First-principles data

InSnS3 (P-31m) by r2SCAN+D3(BJ) (remark: without LO-TO splitting) => highest zone-center phonon frequency 349 cm⁻¹
Na₂TiF₆ (P3̄1m, No. 162) by PBEsol (remark: without LO-TO splitting) => highest zone-center phonon frequency 593 cm⁻¹
MgAgCl₃ (R3̄, No. 148) by r2SCAN+D3(BJ)-ATM (remark: without LO-TO splitting) => highest zone-center phonon frequency 298 cm⁻¹
Ag2HgSiSe4 (I-42m) by r2SCAN (remark: without LO-TO splitting) => highest zone-center phonon frequency 404 cm⁻¹
MgPdRuGe₂ (I4̄m2, No. 119) by MACE-MPA-0 (machine-learned potential) (remark: without LO-TO splitting) => highest zone-center phonon frequency 268 cm⁻¹
ZnCuSn2O6 (R3) by MACE-MPA-0 (machine-learned potential) (remark: without LO-TO splitting) => highest zone-center phonon frequency 627 cm⁻¹
Mg₂Mn₃O₈ (C2/m, No. 12) by r2SCAN+U (remark: without LO-TO splitting) => highest zone-center phonon frequency 706 cm⁻¹
Sn₃SeTe₂ (I4/mmm, No. 139) by WC (remark: without LO-TO splitting) => highest zone-center phonon frequency 106 cm⁻¹
thortveitite-type Cd₂As₂O₇ by r2SCAN (remark: has imaginary modes; without LO-TO splitting) => highest zone-center phonon frequency 937 cm⁻¹
KCuCrF₆ (P2₁/c, No. 14) by r2SCAN+U (remark: without LO-TO splitting) => highest zone-center phonon frequency 611 cm⁻¹
AlF3 (Cmcm) by r2SCAN (remark: without LO-TO splitting) => highest zone-center phonon frequency 684 cm⁻¹
Ti5B6 (Cmmm) by r2SCAN (remark: without LO-TO splitting) => highest zone-center phonon frequency 839 cm⁻¹
Cu₂AuTe₆ (P3̄1m, No. 162) by HSE06 (remark: without LO-TO splitting) => highest zone-center phonon frequency 161 cm⁻¹
TaPd₂Pt (P4/mmm, No. 123), with the lattice vectors of VPd₂Pt by HSE06 (remark: without LO-TO splitting) => highest zone-center phonon frequency 222 cm⁻¹
Sr₂TeBr₂ (R3̄m, No. 166), under uniaxial strain of +2.25% in the [0001] direction, other dimensions fixed by MACE-MPA-0+D3(BJ) (machine-learned potential) (remark: without LO-TO splitting) => highest zone-center phonon frequency 151 cm⁻¹
ordered BaZr₀.₂₅Ti₀.₇₅O₃ (R3̄m, No. 166) by r2SCAN (remark: has imaginary modes; without LO-TO splitting) => highest zone-center phonon frequency 833 cm⁻¹
PbSe₂ (I4/mcm, No. 140), pressurized to 1.5 GPa by LDA (remark: without LO-TO splitting) => highest zone-center phonon frequency 263 cm⁻¹
CsCl-type CuY by PET-OMat-S (machine-learned potential) (remark: without LO-TO splitting) => highest zone-center phonon frequency 141 cm⁻¹
MgSiO₃ ilmenite by rev-vdW-DF2 (remark: without LO-TO splitting) => highest zone-center phonon frequency 772 cm⁻¹ [expt.: highest zone-centre phonon 802 cm⁻¹ (powder, 293 K, Raman spectroscopy)]
TlNbO₄ (P2/c, No. 13) by PBEsol (remark: without LO-TO splitting) => highest zone-center phonon frequency 756 cm⁻¹
Ba₄Cu₂O₇ (P2₁/c, No. 14) by r2SCAN (remark: without LO-TO splitting) => highest zone-center phonon frequency 596 cm⁻¹
LaV₂Al₂₀ (Fd3̄m, No. 227) by r2SCAN (remark: without LO-TO splitting) => highest zone-center phonon frequency 431 cm⁻¹
MgLaAg2Ga2 (P-3m1) by HSE06 (remark: without LO-TO splitting) => highest zone-center phonon frequency 217 cm⁻¹
Li₃B₇O₁₂ (P1̄, No. 2) by r2SCAN (remark: without LO-TO splitting) => highest zone-center phonon frequency 1503 cm⁻¹